Simulation summary

Compound	Symmetry	Case	Method	Remark	Result	measured
diamond cubic Si	Fd-3m	Bi on Si's site next to interstitial H	r²SCAN	-	E<sub>bind</sub> for (Bi<sub>Si</sub>-H<sub>i</sub>)<sup>×</sup> formed from Bi<sub>Si</sub><sup>•</sup> + H<sub>i</sub>′ (positive if bound) 1.23 eV	-
C<sub>24</sub>H<sub>26</sub>CuO<sub>4</sub>	P-1, No. 2	-	r2SCAN+rVV10	-	O 2p orbital occupancy per atom 4.7; VBM-referenced center of mass of the occupied O 2p partial DOS -4.62 eV	-
cesium thallium chloride Cs<sub>2</sub>TlCl<sub>5</sub>	Pnma, No. 62	-	r2SCAN+rVV10 shifted to the HSE06 gap	-	threshold energy for direct absorption of 1 per micrometer 3.17 eV; computed absorption onset relative to the band gap 0.18 eV; threshold energy for direct absorption of 10 per micrometer 3.50 eV; α at 589 nm (direct transitions only) 0.00 per μm; maximum theoretical PV efficiency for a 0.5-micrometer-thick absorber (direct absorption only) 3.0 %	-
SrNiTeO<sub>6</sub>	P312, No. 149	(0001)-plane biaxial strain: +3.6%	r²SCAN	-	energy difference ΔE with respect to the unstrained lattice 28.49 meV/atom; mean in-plane stress σ<sub>∥</sub> (positive = tensile) 9.293 GPa	-
CaSnF6	R-3	-	a hybrid's calculation of manganese's light (HSE06 ΔSCF on r2SCAN+U's structure, scaled to measurement)	-	E<sub>em</sub>(Mn²⁺) 2.35 eV	-
ZnGa6Sn	P-1	-	r²SCAN	-	unscreened Drude plasma energy 9.70 eV; minimum unscreened plasma energy over polarizations 8.52 eV; lowest plasmon energy 13.53 eV; localized surface plasmon resonance quality factor −ε<sub>1</sub>/ε<sub>2</sub> at 633 nm 0.77; solar absorptance of an opaque sample 16 %; light transmittance τ<sub>v</sub> of a 10 nm layer 9 %	-
Rh-Ir-Pt compound Rh<sub>4</sub>Ir<sub>4</sub>Pt	I4/mmm, No. 139	-	r²SCAN	-	plasma energy 7.42 eV; Fermi velocity v<sub>F</sub> (rms) 5.17 ×10⁵ m/s; ρλ 4.96 ×10⁻¹⁶ Ω m²; smallest principal plasma frequency 7.34 eV; highest plasma frequency ω<sub>p</sub> in any direction 7.58 eV; product of bulk resistivity and mean free path (ρ<sub>0λ</sub>) along the optimal axis 4.68 ×10⁻¹⁶ Ω m²	-
ScSnIO6	P312	-	MACE-MPA-0 (machine-learned potential)	-	E<sub>f</sub> -1.60 eV atom⁻¹	-
WMo<sub>3</sub>Se<sub>4</sub>S<sub>4</sub>	P3m1, No. 156	hole transport	HSE06+SOC	-	Seebeck coefficient S at room temperature and doping concentration 1e+18 cm⁻³ 496 μV K⁻¹; Seebeck coefficient S at room temperature and doping concentration 1e+19 cm⁻³ 303 μV K⁻¹; Seebeck coefficient S at room temperature and doping concentration 1e+20 cm⁻³ 141 μV K⁻¹; Seebeck coefficient S at room temperature and doping concentration 1e+21 cm⁻³ 34 μV K⁻¹	-
monoclinic Cu<sub>6</sub>Sn<sub>5</sub>	-	-	optB88-vdW	-	E<sub>f</sub> -0.01 eV atom⁻¹	formation enthalpy -77.4 kJ/mol (η', 298 K)
barium strontium platinum telluride BaSr<sub>3</sub>Pt<sub>4</sub>Te<sub>4</sub>	C2/m, No. 12	under uniaxial strain of +0.5% in the [010] direction	r²SCAN	-	cell volume per atom 27.3 A^3/atom	-
Y-Pt-Al compound Y<sub>4</sub>PtAl	F-43m, No. 216	-	r²SCAN	-	imaginary part of the interband dielectric function at 3 eV 9.1; imaginary part of the interband dielectric function at 5 eV 8.2	-
BaPd3Sn2	P6mm	-	r²SCAN	-	E<sub>f</sub> -0.66 eV atom⁻¹	-
CaMn<sub>3</sub>O(PO<sub>4</sub>)<sub>3</sub>	P2<sub>1</sub>/m, No. 11	-	r2SCAN+U	-	isochoric specific heat capacity (298 K) 0.658 J g⁻¹ K⁻¹	-
Ga3Al5N7As	Cm	neutral N vacancy (site 6 of 7), 32-atom cell, from the pure elements	LDA	doubtful: it includes the strain energy of another functional's geometry	ΔE<sub>f</sub> 4.71 eV	-
barium vanadium selenide Ba<sub>3</sub>VSe<sub>5</sub>	I4/mcm, No. 140	-	r2SCAN+rVV10	-	energy relative to competing phases 12 meV/atom; cohesion energy 4.67 eV atom⁻¹	-